Formula, Space group, Functional, Computed Eg [eV], experiment
AgSnBi, #215, DFT-PBEsol, 0.00, -
ilmenite-type ZnSnO3, R-3, DFT (LDA), 1.40, "band gap 3.7 eV (powder, optical absorption)"
BaSr3Zr4O12, P4/mmm, r²SCANh, 4.67, -
YGaSe₂, #166, DFT-HSE06, 0.88, -